Calculated properties

PET-OMat-S (machine-learned potential) run on BaAgBr3 (C2/m) finished: E_f = -1.6 eV atom⁻¹
SevenNet-0 (machine-learned potential) run on HIOSr (P63mc) finished: E_f = -1.9 eV atom⁻¹
r2SCAN run on CsLiPbF6 (P312) finished: E_f = -2.6 eV atom⁻¹
r2SCAN run on Ti3Mn (Immm) finished: E_f = -0.1 eV atom⁻¹
r2SCAN run on Ag2SiP2 (I-42d) finished: E_f = -0.1 eV atom⁻¹
r2SCAN+rVV10 run on At3Br4Cs8 (C2/m) finished: E_f = -1.7 eV atom⁻¹
PBEsol run on Al2AsGa4Sb5 (P3m1) finished: E_f = -0.1 eV atom⁻¹
PBEsol run on Hf2NbC3 (I4/mmm) finished: E_f = -0.9 eV atom⁻¹
r2SCAN run on Ac2BaTe5Zn (I4/mcm) finished: E_f = -1.6 eV atom⁻¹
r2SCAN run on Ag2FeGeSe4 (Pmn21) finished: E_f = -0.3 eV atom⁻¹; vs measured: Ag2FeGeSe4 (phase not stated): formation enthalpy -221.1 kJ/mol (298 K, second of two phase regions, EMF of galvanic cells)
r2SCAN run on InNbTi2 (Cmcm) finished: E_f = -0.2 eV atom⁻¹
r2SCAN run on ordered Si0.5Ge0.125Sn0.375 (R3m) finished: E_f = 0.2 eV atom⁻¹
MS2 run on AgGa2PSe2 (I-4m2) (remark: doubtful: it includes the strain energy of another functional's geometry) finished: E_f = -0.4 eV atom⁻¹
PET-OMat-S (machine-learned potential) run on HfZrGeP (R3m) finished: E_f = -0.9 eV atom⁻¹
r2SCAN+rVV10 run on C20H22CuN4O8 (P-1) finished: E_f = -0.4 eV atom⁻¹
PBE run on ScAu (Pm-3m) finished: E_f = -0.8 eV atom⁻¹; vs measured: formation enthalpy -152 kJ/mol